According to r2SCAN50, Zn5S2Se3 [Imm2] (uniaxial strain ε = -2.4% along [010]) has a calculated bandgap of 5.3 eV. In the lab, ZnS0.4Se0.6 (alloy, F-43m) shows a band gap of 2.83 eV (film, optical transmittance).

At the HSE level, Cu2Tl2NaF6 [C2/m] shows a calculated bandgap of 0.4 eV.

At the r²SCAN level, Mg3Se2S [P-3m1] shows a calculated bandgap of 2.6 eV.

At the HSE level, KTi2F7 [P2/m] shows a calculated bandgap of 3.1 eV.

At the HSE level, ZnCo4Se8 [F-43m] shows a calculated bandgap of 0.0 eV.

At the r²SCAN level, Ti4LaN6 [Cmcm] shows a calculated bandgap of 0.0 eV.

At the HSE06+D3 level, OI-TiO2 [Pbca] shows a calculated bandgap of 3.9 eV. Measurements on TiO2 (anatase, I41/amd) find a band gap of 3.2 eV (bulk value).

According to r²SCAN, Mn3Cr [P4/mmm] has a calculated bandgap of 0.0 eV.

According to PBEsol+DMFT, TiTa4N5 [P-6m2] has a calculated bandgap of 0.0 eV.

At the HSE03 level, IrSbAs [P21/c] shows a calculated bandgap of 1.1 eV. Measurements on IrSbAs (phase not stated) find a band gap of 0.4 eV (ceramic, approximate thermal gap, sintered sample, data up to 800 K, resistivity versus temperature).

At the HSE level, PdLiKF6 [P312] shows a calculated bandgap of 4.6 eV.

According to HSE, K2ZrF6 (potassium zirconium fluoride) [C2/c] has a calculated bandgap of 8.0 eV.

According to HSE, Y8SiSe3S4 [R-3m] has a calculated bandgap of 0.0 eV.

According to r²SCAN, the InTa3 (110) surface [P4/mmm] (d_slab = 12.1 Å) has a calculated bandgap of 0.0 eV.

According to HSE, UMn2Sr3O9 [P-3m1] has a calculated bandgap of 0.0 eV.

At the r²SCAN level, Sn4RuNiCa2 [Amm2] shows a calculated bandgap of 0.0 eV.

According to HSE, AlPd5P [P4/mmm] has a calculated bandgap of 0.0 eV.

At the DD-r2SCANH level, GaScN2 [P3m1] (uniaxial strain ε = -1.5% along [1-100]) shows a calculated bandgap of 3.7 eV.

At the r²SCAN level, TaTiLaGe2 [I-4m2] shows a calculated bandgap of 0.0 eV.

At the GW (G0W0 from HSE06) level, Zn2CaSrTe2O10 [C2] shows a calculated bandgap of 4.9 eV.

According to HSE, CuCaCs2Cl6 [I4/mmm] has a calculated bandgap of 2.5 eV.

At the r²SCAN level, Fe2Pd5Au2 [C2/m] shows a calculated bandgap of 0.0 eV.

According to r²SCAN, Ga2SiS [I-42d] has a calculated bandgap of 1.7 eV.

At the HSE level, C18H54B2P2Si4 [P-1] shows a calculated bandgap of 6.7 eV.